Crystal & Symmetry & System & Functional & Remark & Result & measured \\
\hline
rhombohedral GaAl3P3As & R3m & - & MACE-MPA-0 (machine-learned potential) & - & Hill shear modulus 42.69 GPa; Young's modulus E in the Hill approximation 110.6 GPa; elastic tensor component C11 157.0 GPa; elastic tensor component C12 61.57 GPa; elastic tensor component C13 51.26 GPa; elastic tensor component C33 167.8 GPa & - \\
rhombohedral SrCa8As6 & R-3 & - & r²SCAN+rVV10 & - & hole effective mass mh* in the (001) plane 2.3 m₀; c-axis hole mass mh,c 0.29 m₀ & - \\
tetragonal BaTe3 & P-421m & hydrogen in an interstitial position (H_{i}) & HSE & - & (+1/-1) level relative to the valence band maximum 0.91 eV; (+1/-1) level's depth below the conduction band minimum 0.59 eV & - \\
Nb2AlC(0001)/InSe(0001) (P63/mmc) & - & - & r²SCAN+rVV10 & - & closest atomic contact across the interface 2.53 Å; interface dipole potential -0.24 eV & - \\
orthorhombic Hf2P2TeSe & Imm2 & - & HSE & - & volume 19.8 Å3/atom & - \\
monoclinic Sb2Se3 & P21/m & - & r²SCAN+rVV10 & has imaginary modes; without LO-TO splitting & highest optical phonon frequency at Γ 218 1/cm & Sb2Se3 (orthorhombic Pbnm, Pnma): highest zone-centre phonon = 213.3 cm⁻¹ (single crystal, Raman spectroscopy) \\
tetragonal RbAlF4 & P4/mmm & - & r²SCAN & - & dNN(Al–F) 1.76 Å; dNN(Rb–F) 2.93 Å & - \\
tetragonal ordered Mg0.4Cd0.6Se & I-4m2 & selenium self-interstitial (Se_{i}), in the growth regime where the defect forms most readily & r²SCAN+rVV10 with HSE06 band edges & - & formation energy for EF in the middle of the band gap 1.58 eV & - \\
trigonal AsSeCl & P3m1 & - & r²SCAN+rVV10 shifted to the HSE06 gap & - & calculated onset energy in excess of the band gap Eg 0.13 eV; direct optical absorption onset E_onset at 10 μm⁻¹ 2.32 eV; α_direct at λ = 589 nm 3.4 per μm; limiting efficiency of a 0.5-micrometre-thick solar cell based on the direct absorption spectrum 24.2 % & - \\
monoclinic SrBr2·2H2O & C2/m & - & r²SCAN+rVV10 & - & calculated minimum direct energy gap 5.03 eV & - \\
rhombohedral K2Ca2(CO3)3 & R3 & - & r²SCAN & - & mean atoms-in-molecules (AIM) basin volume for K 19.6 Å3; mean atoms-in-molecules (AIM) basin volume for Ca 11.7 Å3; mean atoms-in-molecules (AIM) basin volume for C 3.2 Å3; mean atoms-in-molecules (AIM) basin volume for O 15.4 Å3 & - \\
orthorhombic GaBF4 & Pnma & - & r²SCAN & - & √⟨u²⟩ per Cartesian component for Ga at 0 K 0.068 Å; √⟨u²⟩ per Cartesian component for B at 0 K 0.067 Å; √⟨u²⟩ per Cartesian component for F at 0 K 0.086 Å & - \\
trigonal KNpPuBr6 & P-31c & - & r²SCAN+U & - & calculated Eg 0.61 eV & - \\
PbSi8C & R3m & - & DFT-LDA & doubtful & N(E) within ~0.2 eV of EF 0.207 states/eV per atom & - \\
tetragonal LuFe4Al8 & I4/mmm & - & r²SCAN & - & mean atoms-in-molecules (AIM) basin volume for Lu 14.6 Å3; mean atoms-in-molecules (AIM) basin volume for Fe 20.7 Å3; mean atoms-in-molecules (AIM) basin volume for Al 11.1 Å3 & - \\
monoclinic BaN & C2/m & - & r²SCAN+rVV10 and HSE06 & - & frequency of the most intense IR-active phonon 178 1/cm; integrated intensity of the strongest infrared absorption band 630 km/mol; total infrared absorption intensity 1720 km/mol; highest polar LO phonon frequency 433 1/cm & - \\
monoclinic Mn4Fe6O15 & C2/c & transition: Néel & HSE06 fit to orders & - & T_N^MF (HSE06, energy mapping) 840 K; Weiss temperature θ from exchange constants fitted to HSE06 spin-configuration energies -729 K; spin-wave bandwidth (HSE06, total-energy mapping) 106 meV; spin-wave speed c from a spin model fitted to HSE06 energies of magnetic orderings 19.8 km/s & - \\
chalcopyrite BeSnAs2 & I-42d & (001) surface, ending in half a plane of As over BeSn, from the bulk band edges & r²SCAN & - & surface ionization potential (IP) 5.21 eV & - \\
monoclinic Zr2RhGe2 & C2/m & - & r²SCAN & - & reflectance at a wavelength of 450 nm 46 %; reflectance at a wavelength of 550 nm 51 %; reflectance at a wavelength of 633 nm 53 %; reflectance at a wavelength of 650 nm 53 % & - \\
tetragonal CsLiMnTe2 & I-4m2 & +1.6% equibiaxial strain in (001) & LDA+U+SOC & not the ground state & net magnetic moment μ 1.00 μB per atom & - \\
cubic TiMnPtAl & F-43m & at T = 300 K & r²SCAN & - & median mean free path of heat-carrying phonons 90 nm; median heat-carrier speed 3.1 km/s; median τ of heat-carrying phonons 23 ps & - \\
NiCu3Be4 & I4/mmm & - & r²SCAN & - & Ep,mid/Ep,max of the three principal plasma energies 1; solar-weighted absorptance of a planar surface 17 %; light transmittance τv of a layer of thickness 10 nm under daylight illumination 49 %; negative of the ratio of the real to the imaginary part of the permittivity at 800 nm 5.48; R at 800 nm 94 %; reflectance difference between polarizations at 800 nm 1 points & - \\
Si & P21/m & - & r²SCAN & - & energy above the convex hull 37 meV per atom; energy of cohesion 4.63 eV/atom; density 2.25 g/cm^3 & Si (Fd-3m): cohesive energy = 450 kJ/mol (heat of vaporisation); Si (phase not stated): density = 2.33 g/cm³ (p+ diffused layer) \\
C8H6BrN & P-1 & - & rVV10 & - & harmonic mean of the directional hole effective masses 2.642 m₀ & - \\